1. cubic HfV<sub>2</sub>O<sub>7</sub> (space group Pa-3, cubic): r²SCAN+U shear modulus 34 GPa, Young's modulus 89 GPa; vs observed: HfV2O7 (Pa-3): Young's modulus 73 GPa (film, nanoindentation)
2. Hf<sub>2</sub>MnFe<sub>3</sub> intermetallic (space group R-3m, rhombohedral), (10-11) surface plane, outermost layer Hf, subsurface Fe: r2SCAN work function 3.83 eV